Computed values

Compound & Symmetry & Case & lab value & Method & Result \\
\hline
Yb2CdO2(SO4) & P-1 & - & - & DFT-r2SCAN & energy above hull 215 meV/atom; cohesive energy 4.76 eV/atom; states at Fermi level 0.88 per eV per atom; unenhanced Sommerfeld coefficient 20.7 mJ/(mol K²); density 6.66 g/cm³; formation energy with spin-orbit coupling -2.257 eV/atom \\
cubic HfNi4Ag & F-43m & - & - & PBEsol+DMFT & electronic heat capacity coefficient γ 13.542 mJ/(mol K²) \\
orthorhombic TaRh & Pmma & - & - & PBEsol+DMFT & electronic heat capacity coefficient γ 4.434 mJ/(mol K²) \\
RaFe2CmO5 & P4/mmm & - & - & r2SCAN+U & energy above hull 22 meV/atom; states at Fermi level 0.06 per eV per atom; unenhanced Sommerfeld coefficient 0.18 ×10⁻⁴ k_B/K per atom; density 9.00 g/cm³; net moment 0.00 μB per formula unit; formation energy with spin-orbit coupling -2.450 eV/atom \\
monoclinic Sn8Sb4Te3 & C2/m & - & - & r2SCAN+rVV10 & energy above hull 95 meV/atom; cohesive energy 3.12 eV/atom; states at Fermi level 0.46 per eV per atom; unenhanced Sommerfeld coefficient 16.1 mJ/(mol K²); density 6.43 g/cm³; formation energy with spin-orbit coupling -0.020 eV/atom \\
tetragonal Os4FeGa5 & P4/mmm & -1.6% isotropic strain within the (110) plane & - & PBEsol+DMFT & electronic heat capacity coefficient γ 26.05 mJ/(mol K²) \\
Td-tantalum iridium telluride (TaIrTe4) & - & - & - & r2SCAN+rVV10 & energy above hull 0.0 meV/atom; cohesive energy 4.74 eV/atom; states at Fermi level 0.15 per eV per atom; unenhanced Sommerfeld coefficient 2.16 mJ/(mol K²); density 9.15 g/cm³; formation energy with spin-orbit coupling -0.408 eV/atom \\
monoclinic Zr3FeGa3 & C2/m & - & - & DFT-r2SCAN & energy above hull 67 meV/atom; cohesive energy 4.88 eV/atom; states at Fermi level 0.51 per eV per atom; unenhanced Sommerfeld coefficient 8.33 mJ/(mol K²); density 7.05 g/cm³ \\
magnesite (MgCO3) & R-3c & - & linear thermal expansion coefficient 11 10⁻⁶/K (calcite, single value for anisotropic crystal), Grüneisen parameter 1.35 (single crystal, 298 K, thermodynamic, with Hill average bulk modulus), heat capacity 75.5 J/(mol K) (298.15 K, evaluated table of thermochemical data), standard entropy 65.7 J/(mol K) (magnesite, 298.15 K) & PET-OMAD-S (machine-learned potential) & lowest optical phonon at the zone centre (negative if imaginary) 214.1 cm⁻¹; mean linear thermal expansion coefficient at 300 K 9.590 10⁻⁶/K; mean Grüneisen parameter at 300 K 1.142; heat capacity at constant pressure at 300 K 76.30 J/(mol K); entropy at 298.15 K 65.30 J/(mol K) \\
Ca5LaTe6 & C2/m & - & - & r2SCAN+rVV10 & energy above hull 29 meV/atom; cohesive energy 4.41 eV/atom; states at Fermi level 0.24 per eV per atom; unenhanced Sommerfeld coefficient 7.0 mJ/(mol K²); density 4.76 g/cm³; formation energy with spin-orbit coupling -1.876 eV/atom \\
CaLaRu6B4 & Pmmm & - & - & DFT-r2SCAN & energy above hull 55 meV/atom; cohesive energy 6.08 eV/atom; states at Fermi level 0.67 per eV per atom; unenhanced Sommerfeld coefficient 18.8 mJ/(mol K²); density 8.60 g/cm³ \\
tetragonal MgCdSi2As4 & I-4 & - & - & DFT-r2SCAN & isochoric heat capacity (50 K) 52.8 J/(mol K); isochoric heat capacity (100 K) 105.6 J/(mol K); isochoric heat capacity (200 K) 160.0 J/(mol K); isochoric heat capacity (298 K) 179.2 J/(mol K); isochoric heat capacity (600 K) 194.4 J/(mol K); isochoric heat capacity (1000 K) 197.6 J/(mol K) \\
Ni5SbTe2 & I4/mmm & - & - & PBEsol+DMFT & electronic heat capacity coefficient γ 15.520 mJ/(mol K²) \\
hexagonal Co5ZnGe3 & P6_3/mcm & - & - & DFT-r2SCAN & energy above hull 103 meV/atom; cohesive energy 4.06 eV/atom; states at Fermi level 0.44 per eV per atom; unenhanced Sommerfeld coefficient 9.27 mJ/(mol K²); density 9.05 g/cm³ \\
Fe2CoPd3 & Cmmm & - & - & DFT-r2SCAN & energy above hull 93 meV/atom; cohesive energy 4.48 eV/atom; states at Fermi level 0.61 per eV per atom; unenhanced Sommerfeld coefficient 8.70 mJ/(mol K²); density 10.01 g/cm³ \\
tetragonal YCu2Zn2 & I4/mmm & - & - & DFT-r2SCAN & energy above hull 55 meV/atom; cohesive energy 3.24 eV/atom; states at Fermi level 0.47 per eV per atom; unenhanced Sommerfeld coefficient 5.55 mJ/(mol K²); density 6.94 g/cm³ \\
tetragonal Ba2Pd3CuSb4 & P-4m2 & - & - & DFT-r2SCAN & energy above hull 6 meV/atom; cohesive energy 3.83 eV/atom; states at Fermi level 0.49 per eV per atom; unenhanced Sommerfeld coefficient 11.4 mJ/(mol K²); density 7.79 g/cm³; formation energy with spin-orbit coupling -0.786 eV/atom \\
tetragonal MgAgGa2 & I4/mmm & - & - & DFT-r2SCAN & energy above hull 58 meV/atom; cohesive energy 2.63 eV/atom; states at Fermi level 0.28 per eV per atom; unenhanced Sommerfeld coefficient 2.68 mJ/(mol K²); density 6.40 g/cm³ \\
Y3RhGa3 & C2/m & - & - & DFT-r2SCAN & energy above hull 16 meV/atom; cohesive energy 4.58 eV/atom; states at Fermi level 0.45 per eV per atom; unenhanced Sommerfeld coefficient 7.49 mJ/(mol K²); density 6.26 g/cm³ \\
monoclinic HfNi2Te3(001) & C2/m & 14.2 Å thick film & - & PBEsol+DMFT & electronic heat capacity coefficient γ 21.582 mJ/(mol K²) \\
hexagonal La3NiAl3Ge2 & P-62m & - & - & PBEsol+DMFT & electronic heat capacity coefficient γ 11.052 mJ/(mol K²) \\
orthorhombic MoAu & Pmmn & - & - & PBEsol+DMFT & electronic heat capacity coefficient γ 3.496 mJ/(mol K²) \\
orthorhombic silver bismuthate (AgBiO3) & Cmmm & - & AgBiO3 (ilmenite-type, R-3): density 8.18 g/cm³ (296 K, from unit cell, neutron powder diffraction) & DFT-r2SCAN & energy above hull 67 meV/atom; cohesive energy 3.39 eV/atom; states at Fermi level 0.22 per eV per atom; unenhanced Sommerfeld coefficient 2.55 mJ/(mol K²); density 8.14 g/cm³; formation energy with spin-orbit coupling -0.559 eV/atom \\
monoclinic GaAlB2N4 & Pm & - & - & PET-OMAD-S (machine-learned potential) & lowest optical phonon at the zone centre (negative if imaginary) 196.8 cm⁻¹; mean linear thermal expansion coefficient at 300 K 3.680 10⁻⁶/K; mean Grüneisen parameter at 300 K 1.046; heat capacity at constant pressure at 300 K 107.28 J/(mol K); entropy at 298.15 K 69.104 J/(mol K) \\